hexagonal PdPt in P-6m2
functional: r²SCAN
entropy at 298.15 K: 82.94 J/(mol K)

hexagonal VYB4 in P6/mmm
functional: GGA-PBEsol
entropy at 298.15 K: 71.22 J/(mol K)

trigonal Ag2PbS2 in P-3m1
functional: GGA-PBEsol
entropy at 298.15 K: 228.25 J/(mol K)

tetragonal RuMoNb2 in P4/mmm
functional: GGA-PBEsol
entropy at 298.15 K: 118.96 J/(mol K)

α-quartz SiO2, 3 GPa
functional: PET-OMAD-S (machine-learned potential)
entropy at 298.15 K: 42.66 J/(mol K)
lab value: SiO2 (alpha quartz, P3121) at ambient pressure: standard entropy = 41.8 J/(mol K)

tetragonal BiSO in I4/mmm
functional: PET-OMAD-S (machine-learned potential)
entropy at 298.15 K: 93.21 J/(mol K)

SnSiGe2 in P-4m2
functional: PET-OMAD-S (machine-learned potential)
entropy at 298.15 K: 134.96 J/(mol K)

tetragonal Si2GeSn in P-4m2
functional: GGA-PBEsol
entropy at 298.15 K: 115.12 J/(mol K)

tetragonal Ag2BaS2 in I4/mmm
functional: PET-OMAD-S (machine-learned potential)
entropy at 298.15 K: 215.05 J/(mol K)

RuGa2 in I4/mmm
functional: r²SCAN
entropy at 298.15 K: 91.62 J/(mol K)

NbGe2 in I4/mmm
functional: PET-OMAD-S (machine-learned potential)
entropy at 298.15 K: 96.12 J/(mol K)

hexagonal BaSb in P-6m2
functional: PET-OMAD-S (machine-learned potential)
entropy at 298.15 K: 100.52 J/(mol K)

ZrO2 in P42/nmc
functional: GGA-PBEsol
entropy at 298.15 K: 54.90 J/(mol K)
lab value: ZrO2 (P21/c): standard entropy = 50.4 J/(mol K) (298.15 K, evaluated compilation)

HfZrCN in P4/mmm
functional: PET-OMAD-S (machine-learned potential)
entropy at 298.15 K: 76.72 J/(mol K)

hexagonal ZrLaB4 in P6/mmm
functional: GGA-PBEsol
entropy at 298.15 K: 94.08 J/(mol K)

SrAg2Se2 in P-3m1
functional: r²SCAN
entropy at 298.15 K: 232.65 J/(mol K)

rhombohedral GeSiC2 in R3m
functional: r²SCAN
entropy at 298.15 K: 43.16 J/(mol K)

beta-TeO3
functional: r²SCAN
entropy at 298.15 K: 61.28 J/(mol K)
lab value: standard entropy = 63.48 J/(mol K) (298 K)

B2CTe in I-42d
functional: GGA-PBEsol
entropy at 298.15 K: 53.24 J/(mol K)

RuRh in P-6m2
functional: r²SCAN
entropy at 298.15 K: 60.12 J/(mol K)

tetragonal Mg2BaAs2 in I4/mmm
functional: PET-OMAD-S (machine-learned potential)
entropy at 298.15 K: 178.70 J/(mol K)

rhombohedral MgCaS2 in R-3m
functional: r²SCAN
entropy at 298.15 K: 105.36 J/(mol K)

tetragonal Mo2VNb in P4/mmm
functional: r²SCAN
entropy at 298.15 K: 113.24 J/(mol K)

ZrN in P63/mmc
functional: GGA-PBEsol
entropy at 298.15 K: 34.58 J/(mol K)
lab value: ZrN (Fm-3m): standard entropy = 9.29 cal/(mol K) (298 K, S298 - S0, without zero-point entropy)

hexagonal InAg3 in P-6m2
functional: PET-OMAD-S (machine-learned potential)
entropy at 298.15 K: 180.80 J/(mol K)

tetragonal NbHfC2 in P4/mmm
functional: GGA-PBEsol
entropy at 298.15 K: 73.20 J/(mol K)

hexagonal Cu2Ti in P6/mmm
functional: GGA-PBEsol
entropy at 298.15 K: 92.16 J/(mol K)

rhombohedral Ga2NAs in R3m
functional: GGA-PBEsol
entropy at 298.15 K: 108.88 J/(mol K)

CdCN2 in R-3m
functional: GGA-PBEsol
entropy at 298.15 K: 85.04 J/(mol K)

MgMoN2 in P63/mmc, at 6 GPa
functional: GGA-PBEsol
entropy at 298.15 K: 46.96 J/(mol K)

rhombohedral Sr2STe in R-3m
functional: GGA-PBEsol
entropy at 298.15 K: 160.24 J/(mol K)

trigonal In3PAsSb in P3m1
functional: r²SCAN
entropy at 298.15 K: 229.50 J/(mol K)